monoclinic TiGeTe$_6$ in C2/m (temp. 300 K) was studied in r2SCAN+rVV10, where its frequency below which heat is carried (50%) equals 34 cm-1 and its frequency below which heat is carried (90%) equals 87 cm-1.
Within DFT-PBEsol, tetragonal Hf$_4$N$_2$O$_5$ in I4cm (remark: without LO-TO splitting) is found to have a highest zone-center phonon frequency of 773 cm-1.
Within DFT-r2SCAN, monoclinic V$_{10}$InGa in C2/m is found to have a shortest distance from Ga to its first shell of neighbours of 2.679 Å and a longest distance from Ga to its first shell of neighbours of 3.097 Å.
cubic Ta$_7$Ge in F4$_1$32 (NSP calculation) was studied in DFT-r2SCAN, where its volume equals 18 Å³/atom.
Within DFT-r2SCAN, rhombohedral Ta$_8$O$_{13}$(SO$_4$)$_8$ in R$\bar{3}$ is found to have a magnetisation of 0.028 T.
A neutral Yb vacancy in YbRu2Si2 in I4/mmm (25-atom cell) was studied in revTPSS, where its density of states within about 0.4 eV of the Fermi level equals 0.477 states/eV per atom.
Rb2NpBr2Cl4 in I4/mmm was studied in r2SCAN+U, where its mean Bader basin volume (Rb) equals 31.0 Å³, its mean Bader basin volume (Np) equals 18.3 Å³, its mean Bader basin volume (Br) equals 40.5 Å³ and its mean Bader basin volume (Cl) equals 35.0 Å³.
monoclinic TiSiO$_4$ (titanium orthosilicate) in P2/c was studied in DFT-r2SCAN (remark: doubtful), where its mean electron effective mass equals 1.72 m_e.
Holes in Ag2Cr2O7 in P-1 was studied in HSE06 with spin–orbit coupling, where its Seebeck coefficient at 600 K (doping 1e+18 per cm³) equals 767 μV/K, its Seebeck coefficient at 600 K (doping 1e+19 per cm³) equals 569 μV/K, its Seebeck coefficient at 600 K (doping 1e+20 per cm³) equals 370 μV/K and its Seebeck coefficient at 600 K (doping 1e+21 per cm³) equals 173 μV/K.
C11H9ClN2O2 in P-1 was studied in r2SCAN+rVV10, where its mean Bader charge (C) equals 0.33 e, its mean Bader charge (H) equals 0.19 e, its mean Bader charge (O) equals -1.22 e, its mean Bader charge (N) equals -1.32 e and its mean Bader charge (Cl) equals -0.27 e.
Within DFT-PBEsol, Hf5Fe4Ge in P4/mmm (remark: without LO-TO splitting) is found to have a highest zone-center phonon frequency of 245 cm-1.
K(110) on top of rock salt-type TaN(001) was studied in r2SCAN+rVV10, where its contact angle equals 0 degrees and its spacing equals 2.78 Å.
YbCa3N2I2 in #156 was studied in DFT-HSE06, where its computed band gap equals 1.8 eV.
Within r2SCAN+rVV10 with HSE06 band edges, interstitial Sc in Sc2GeTe4 in C2/m (remark: further charges may be stable) is found to have a zero phonon line (hole capture at charge +2) of 0.51 eV, a relaxation energy (hole capture at charge +2) of 0.14 eV, a mean phonon energy (hole capture at charge +2) of 22 meV, a lower bound on the Huang Rhys factor (hole capture at charge +2) of 6.2, a classical barrier to nonradiative capture (hole capture at charge +2) of 0.25 eV and an emission peak if radiative (hole capture at charge +2) of 0.37 eV.
the monoclinic K$_2$(OH)Br(012) surface in P2$_1$/m (terminated by KHBr over O) was studied in DFT-r2SCAN, where its outer atoms move out from slab middle (Br) equals 0.03 Å, its outer atoms move out from slab middle (H) equals 0.01 Å and its outer atoms move out from slab middle (K) equals -0.08 Å.
K interstitial migration in ZnO (zinc oxide) (wurtzite, q=+1) was studied in CCSD(T) embedded in RPA+ (remark: this method missed its lab check), where its migration barrier (within the (0 0 1) plane) equals 0.41 eV.
rhombohedral Mn$_{17}$S$_{18}$ in R$\bar{3}$m was studied in DFT-r2SCAN, where its mean Bader charge (Mn) equals 1.26 e and its mean Bader charge (S) equals -1.19 e.
The 119Sn Mössbauer parameters of monoclinic Sr$_2$Ag$_2$Sn$_3$ in C2/m was studied in DFT-r2SCAN, where its mean isomer shift against CaSnO3 or SnO2 equals 2.21 mm/s.
The O self-interstitial (O$_{\mathrm{i}}$) in β-vanadium pentoxide was studied in r2SCAN+rVV10 with HSE06 band edges, where its unpaired electrons (charge +2) equals 0.00, its unpaired electrons (charge +1) equals 1 and its unpaired electrons (charge 0) equals 0.00.
Experimentally, CuAl0.5Ga0.5O2 (alloy, R-3m) has a band gap of 2.84 eV (optical absorption). trigonal Cu$_2$GaAlO$_4$ in P$\bar{3}$m1 was studied in DFT-HSE06, where its computed band gap equals 2.9 eV.
Within DFT-r2SCAN, monoclinic K$_2$Pt(CN)$_4$Br$_2$ in P2$_1$/c is found to have a quadrupole coupling size (Br) of 515 MHz and a highest NQR line (Br) of 258 MHz.
Within DFT-r2SCAN, hexagonal CaYCuAs$_2$ in P6$_3$mc is found to have an interband ε2 (0.5 eV) of 0.00, an interband ε2 (0.75 eV) of 0.00, an interband ε2 (1 eV) of 0.02, an interband ε2 (1.25 eV) of 0.81, an interband ε2 (1.5 eV) of 2.7 and an interband ε2 (2 eV) of 23.
tetragonal BaAl$_2$ZrO$_6$ in P4/mmm was studied in rigid-ion Morse (force field) (remark: without LO-TO splitting), where its highest zone-center phonon frequency equals 883 cm-1.
Within DFT-r2SCAN, trigonal Sc$_2$NpO$_6$ in P321 is found to have a bulk modulus of 156 GPa.